* RbKSn2O3 [R-3m]: HSE06 atomic volume 22.6 Å^3/atom
* phi-AgIn2 [I4/mcm], +1% biaxial strain in the (001) plane: PET-MAD-S 1.6 (machine-learned potential) atomic volume 22.7 Å^3/atom [experiment: unstrained AgIn2 (I4/mcm): volume = 22.17 Å³/atom (diffraction)]
* NaCuH2Te2 [Pccm]: PBE computed band-gap energy 1.34 eV
* Li2ZnGe [F-43m]: HSE06 formation energy per atom -0.36 eV atom⁻¹
* AuIn2 [Fm-3m], +3% biaxial (111) strain at constant perpendicular cell length: PET-MAD-S 1.6 (machine-learned potential) lowest zone-center optical phonon frequency (negative if imaginary) 92.39 cm-1
* CsAuBr3 perovskite [I4/mmm]: SevenNet-l3i5 (machine-learned potential) atomic volume 36.6 Å^3/atom
* HfTaOs2 [Fm-3m]: PBE elastic shear modulus 34.7 GPa, modulus of elasticity in tension 100 GPa
* AlOCl [Pmmn]: PBE atomic volume 17.2 Å^3/atom [experiment: volume = 16.71 Å³/atom (diffraction)]
* NaBa2LaTe4 [I-42d], spin-paired calculation: r2SCAN+rVV10 atomic volume 36.7 Å^3/atom
* Sb2Te3 [R-3m], sheet, 2 layers: PBE+D3(BJ) cleaving energy 0.48 J/m^2
* RhAs3 [Im-3]: PBE D_calc 6.93 g/cm3, decomposition energy (negative if stable) -59 meV atom⁻¹, E_coh 4.09 eV atom⁻¹, total DOS at the Fermi energy 0.01 per eV per atom [experiment: density = 7.21 g/cm³ (skutterudite, 298 K, X-ray density)]
* BeTe [F-43m]: PET-OMAD-S+D3(BJ) (machine-learned potential) isotropic average of the lattice thermal conductivity tensor at room temperature 98.73 W/(m K), κl,avg (300 K, no isotope scattering) 175.5 W/(m K)